{"compound": "CaBiO2I", "space_group": "Cmcm", "method": "HSE06, of the electrons alone, at long wavelengths", "birefringence δ": 0.122, "refraction index": 2.140}
{"compound": "NaAs", "space_group": "P2_1/c", "method": "r2SCAN", "density [g/cm^3]": 3.47, "E_compound − E_competing phases [meV atom⁻¹]": -27, "cohesion energy [eV per atom]": 2.49}
{"compound": "UThB8", "space_group": "Cmmm", "method": "PBE", "density [g/cm^3]": 8.93, "cohesion energy [eV per atom]": 6.81, "DOS at EF [per eV per atom]": 0.59}
{"compound": "rock-salt calcium telluride", "method": "PBE", "hole eff. mass (directional harmonic avg.) [m_e]": 0.314}
{"compound": "Cs2PdBr4 (cesium tetrabromopalladate(II))", "space_group": "P4/mmm", "method": "r2SCAN", "density [g/cm^3]": 3.83, "E_compound − E_competing phases [meV atom⁻¹]": -25, "cohesion energy [eV per atom]": 2.93}
{"compound": "AlCa2Si3H2", "space_group": "P-4m2", "method": "r2SCAN", "theoretical band gap [eV]": 0.00}
{"compound": "SrAuF", "space_group": "P4/nmm", "method": "r2SCAN", "theoretical minimum direct band gap [eV]": 1.17}
{"compound": "ScZnON", "space_group": "P3m1", "method": "r2SCAN", "cell volume per atom [Å^3/atom]": 11.5}
{"compound": "Cu2AlPt", "space_group": "I-4m2", "method": "EAM (force field)", "lowest q = 0 optical phonon frequency ν_opt (minus sign if imaginary) [cm^-1]": 128.6}
{"compound": "Yb4Sn2O", "space_group": "I4/mmm", "method": "r2SCAN", "cell volume per atom [Å^3/atom]": 24.9}
{"compound": "ScInN2", "space_group": "R3m", "system": "+0.8% biaxial strain in the (0001) plane", "method": "LDA", "strain-induced change in total energy [meV atom⁻¹]": 1.642, "average in-plane stress (tensile positive) [GPa]": 2.246}
{"compound": "Zn17Tm2", "space_group": "R-3m", "system": "compare: elements", "method": "LDA", "remark": "4f levels left out", "LDA equilibrium volume [Å^3/atom]": 14.36, "LDA-calculated formation enthalpy ΔHf at 0 K [eV per atom]": -0.254, "expt.": "volume = 15.91 Å³/atom (diffraction)"}